RbGeBrI2 in Cm, +3.6% uniaxial strain along [001], other dimensions held / PBE+D3(BJ) / hole eff. mass (directional harmonic avg.) 0.146 mₑ
CdCl2 (cadmium chloride) in R-3m, No. 166, 2D sheet, 2L / PBE+D3(BJ) / energy of cleavage 0.20 J m-2
CuNiMnO4 in Imma, No. 74 / r2SCAN / enthalpy of formation -1.43 eV/atom
spinel CoCr2O4 in Fd-3m / r2SCANh / electronic band gap (r2SCANh hybrid meta-GGA) 3.16 eV / difference between the direct and fundamental band gaps (r2SCANh) 0.02 eV [experiment: band gap 2.5 eV (single crystal, 10 K, optical conductivity onset from reflectivity)]